{"formula": "Y2SnS", "sg": "I41/amd", "xc": "vdW-DF2", "enthalpy of formation [eV/atom]": -1.38}
{"formula": "TmCo2Ge2", "sg": "I4/mmm", "xc": "r2SCAN", "enthalpy of formation [eV/atom]": -0.54}
{"formula": "PtAs", "sg": "P63/mmc", "xc": "PET-MAD-S 1.6 (machine-learned potential)", "enthalpy of formation [eV/atom]": -0.29}
{"formula": "NH4TcO4", "sg": "I41/a", "xc": "r2SCAN+rVV10", "enthalpy of formation [eV/atom]": -1.06}
{"formula": "ZrCuGa2", "sg": "P4/nmm", "xc": "optB88-vdW", "enthalpy of formation [eV/atom]": -0.35}
{"formula": "Sr4As2HBr", "sg": "R-3m", "xc": "MS1", "enthalpy of formation [eV/atom]": -1.30}
{"formula": "VRh3Ga2", "sg": "P4/mmm", "xc": "r2SCAN", "enthalpy of formation [eV/atom]": -0.63}
{"formula": "MnFeAs", "sg": "P-62m", "xc": "r2SCAN", "enthalpy of formation [eV/atom]": -0.21}
{"formula": "cubic Laves phase SmRh2", "xc": "vdW-DF-cx", "enthalpy of formation [eV/atom]": -0.70, "expt.": "formation enthalpy = -196.5 kJ/mol, or -0.6789 eV/atom (direct synthesis calorimetry at 1273 K)"}
{"formula": "Rh2TiSn", "sg": "I4/mmm", "xc": "revPBE+D3", "enthalpy of formation [eV/atom]": -0.81}
{"formula": "CdY2GaO", "sg": "P4/mmm", "xc": "HSE06", "remark": "doubtful: it includes the strain energy of another functional's geometry", "enthalpy of formation [eV/atom]": -1.20}
{"formula": "cubic Laves phase ScNi2", "xc": "LAK", "enthalpy of formation [eV/atom]": -0.38, "expt.": "formation enthalpy = -129 kJ/mol (powder, direct synthesis calorimetry)"}
{"formula": "MgIn2Se2S2", "sg": "R-3m", "xc": "r2SCAN+rVV10", "enthalpy of formation [eV/atom]": -0.99}
{"formula": "W2Ti2Si3Ge", "sg": "Pm", "xc": "PBEsol", "enthalpy of formation [eV/atom]": -0.31}
{"formula": "ScRuAs", "sg": "P-62m", "xc": "r2SCAN", "enthalpy of formation [eV/atom]": -1.06}
{"formula": "KCuO", "sg": "I4/mmm", "xc": "PBEsol", "enthalpy of formation [eV/atom]": -0.98}